formula & symmetry & system & experiment & method & remark & result \\
\hline
Pb$_{6}$MgPr & Fm-3m & - & - & r²SCAN+rVV10 & - & density 10.11 g/cm³; states at Fermi level 0.75 per eV per atom \\
CdI2-type PtSe$_{2}$ & - & sheet, 1-layer-thick film & - & DFT-LDA & doubtful: it includes the strain energy of another functional's geometry & cleavage energy 0.41 J/m² \\
TiTa2O6 & P42/mnm & - & - & GGA-PBE & - & net magnetic moment 0.00 μB per atom \\
BeCdSSe & P3m1 & -2.25% biaxial strain in the (0001) plane, other dimensions held & - & revPBE & - & calculated smallest direct gap 1.044 eV \\
SnMgK$_{2}$Se$_{4}$ & I-42m & - & - & HSEsol & - & formation energy -1.11 eV per atom \\
Ti$_{2}$SrBaO$_{6}$ & Amm2 & - & Ti2SrBaO6 (alloy, Pm-3m): smallest direct gap 3.96 eV (film, optical transmittance) & r²SCAN+rVV10 & - & calculated least direct gap 2.67 eV \\
TlLi$_{3}$Cl$_{6}$ & C2 & - & - & r²SCAN+rVV10 & without LO-TO splitting & highest zone-center phonon frequency 321 cm⁻¹ \\
40% GaP-alloyed GaAs:Be (N_Be = 10^18.7 cm⁻³, T$_{growth}$ = 600 °C, anion share = 0.7) & - & - & - & VASP (PBEsol) & - & log10 of the holes per cm³ 18.70; supersaturation -0.554 eV \\
delta-WC & - & - & C33 972 GPa (single crystal, ultrasonic pulse-echo), C44 328 GPa (single crystal, ultrasonic pulse-echo), Poisson's ratio 0.21 (ceramic, typical value), longitudinal speed of sound 6900 m/s, or 6.9 km/s, transverse speed of sound 4.18 km/s (ultrasonic), Debye temperature 617 K (from elastic constants, per gram-atom of alloy) & GGA-PBEsol & - & elastic constant C33 988.0 GPa; elastic constant C44 320.9 GPa; Poisson's ratio (Hill average) 0.210; longitudinal speed of sound in a polycrystal 7.143 km/s; transverse speed of sound in a polycrystal 4.328 km/s; elastic Debye temperature 654.2 K \\
IrBe & Pm-3m & - & - & GGA-PBE & - & formation energy -0.55 eV per atom \\
beta-Y$_{2}$Si$_{2}$O$_{7}$ & C2/m & - & - & HSE & - & calculated least direct gap 6.60 eV \\
L12 Rh$_{3}$Nb & - & - & - & r²SCAN & - & resistivity at 300 K 8.6 μΩ cm \\
AlKTe$_{2}$ & C2/c & - & - & r²SCAN+rVV10 & - & formation energy -0.94 eV per atom \\
ordered GaTe$_{0.5}$Se$_{0.5}$ & P3m1 & sheet, 1-layer-thick film & - & PBEsol+D3(BJ) & - & cleavage energy 0.50 J/m² \\
ordered Cs$_{0.25}$K$_{0.75}$Br & Pm-3m & - & - & GGA-PBEsol & - & transverse speed of sound in a polycrystal 1.524 km/s; elastic Debye temperature 149.3 K \\
MnRaO$_{2}$ & P4$_{1}$2$_{1}$2 & - & - & r²SCAN+U & - & density 7.20 g/cm³ \\
ordered Ga$_{0.25}$Al$_{0.75}$N & I-42m & - & - & WC & doubtful & hole mass (harmonic mean over directions) 0.605 m_e \\
NaZnAuS2 & Pccm & - & - & HSE & - & calculated band gap 3.08 eV \\
CaCuGa & Imm2 & - & - & r²SCAN & - & volume 19.4 Å³ per atom \\
InO$_{2}$H & Cmc2$_{1}$ & - & - & r²SCAN & - & formation energy -1.55 eV per atom \\
ordered Ga$_{1.5}$Al$_{0.5}$O$_{3}$ & Cm & +1% strain applied along the [010] axis & - & GGA-PBEsol & - & energy relative to the unstrained cell 0.820 meV/atom; uniaxial stress, positive in tension 2.779 GPa \\
Zr$_{2}$CoSr$_{2}$O$_{7}$ & Cmcm & - & - & r²SCAN+U & - & net magnetic moment 0.00 μB per atom \\
GaAu$_{2}$Hf & Fm-3m & - & - & PET-OMAD-S (machine-learned potential) & without LO-TO splitting & highest zone-center phonon frequency 120 cm⁻¹ \\
3R-InAgO$_{2}$ & - & (0001) biaxial strain, ε = +4.5% & - & GGA-PBEsol & - & elastic constant C33 263.2 GPa; elastic constant C44 13.67 GPa; energy relative to the unstrained cell 31.16 meV/atom; mean in-plane stress, positive in tension 7.444 GPa; Poisson's ratio (Hill average) 0.363; longitudinal speed of sound in a polycrystal 4.499 km/s \\
V$_{3}$HfN$_{4}$ & P4/mmm & - & - & SevenNet-0 (machine-learned potential) & - & elastic constant C11 340.6 GPa; elastic constant C12 326.7 GPa; elastic constant C13 265.9 GPa; elastic constant C33 503.1 GPa; elastic constant C44 -79.56 GPa \\
TaTi$_{2}$N$_{3}$ & Immm & - & - & r²SCAN & - & net magnetic moment 0.00 μB per atom \\
KBiF4 & #59 & - & - & HSE & - & calculated least direct gap 6.61 eV \\
Ni$_{2}$O$_{3}$ & R-3 & - & Ni2O3 (phase not stated): density 4.8 g/cm³ & r²SCAN+U & - & density 6.04 g/cm³ \\
CuLi$_{2}$Sb & F-43m & - & - & r²SCAN, of the electrons alone, at long wavelengths & - & refractive index 3.828; birefringence 0.000 \\
Mo$_{3}$Nb & Cmmm & - & - & PET-MAD-S 1.6 (machine-learned potential) & - & lowest optical phonon at the zone centre (negative if imaginary) 97.27 cm⁻¹ \\
AuNaTe & Cmme & - & - & r²SCAN, of the electrons alone, at long wavelengths & - & birefringence 1.141; refractive index 2.596 \\
Nb$_{2}$TiC & P6$_{3}$/mmc & - & - & PET-OMat-S (machine-learned potential) & - & formation energy -0.29 eV per atom \\